DFT results

Crystal & Symmetry & System & measured & Method & Remark & Result \\
\hline
LiNi12O13 & No. 148 & double counting: following, bands: r2scan, kelvin: 600, wavelength: 5000 & - & r2SCAN+DMFT at 600 K with no U on the anions, paramagnetic, from the conductivity under 0.5 eV & - & effective plasma frequency ωp from the DMFT optical spectral weight below 0.5 eV 1.61 eV \\
LaGe(021) slab & No. 63 & - & - & DFT-r2SCAN & - & work function Φ 2.2 eV \\
I-Cu2WS4 & - & P on the S site (P(S)) & - & DFT-HSE06 & - & charge-state transition level (0/−) referenced to the VBM 1.13 eV; charge-state transition level (0/−) under the CBM 1.20 eV \\
CH8BN & Pnma & - & - & r2SCAN+rVV10 & - & Vzz(N) -3.55 ×10²¹ V/m²; asymmetry parameter of the electric field gradient at N 0.72; N NQCC (absolute value) 1.76 MHz; maximum nitrogen nuclear quadrupole resonance (NQR) frequency 1.63 MHz \\
TlSe-type TlInSe2 & - & - & volume 27.90 Å³/atom (diffraction) & r2SCAN+rVV10 & - & atomic volume 28 Å³ per atom \\
SnHgS2(11-20) slab & No. 164 & 3.6 Å film & - & TM & - & calculated minimum direct band gap 1.446 eV \\
cubic perovskite SrCoO3(210) slab & No. 221 & top layer half a layer of SrO, then CoO2 & - & DFT-r2SCAN & - & displacement of surface strontium atoms away from the middle of the slab -0.23 Å; displacement of surface oxygen atoms away from the middle of the slab -0.20 Å \\
CaYCu2Si4 & Amm2 & - & - & DFT-r2SCAN & - & plasma frequency 3.92 eV; RMS Fermi velocity 6.68 ×10⁵ m/s; ρλ 23.1 ×10⁻¹⁶ Ω m²; ωp,min 2.39 eV; maximum plasma energy ħω_p 4.63 eV; electrical resistivity times electron mean free path (ρ·λ) for transport along the best axis 17.5 ×10⁻¹⁶ Ω m² \\
MgNiIrSn & No. 119 & - & - & DFT-r2SCAN & - & unscreened plasma energy of the conduction electrons 5.65 eV; lowest of the three principal unscreened plasma energies 4.41 eV; lowest volume plasmon energy Ep 16.90 eV; plasmonic quality factor −ε1/ε2 at 633 nm 0.12; solar absorptivity of the opaque material 41 %; visible light transmittance of a 10 nm film 30 % \\
wurtzite GaN & P63mc & P on N's site & - & DFT-HSE06 & shallow levels aren't counted & q_max (most positive stable charge) 1 e; q_min (most negative stable charge) 0 e \\
TiN (001) in contact with ThO2 (110) & - & - & - & r2SCAN+rVV10 with HSE06 band edges & - & ΦBn 2.13 eV \\
CaCu2Sn2 & C2/m & - & - & DFT-HSE06 & - & bulk modulus B 64 GPa \\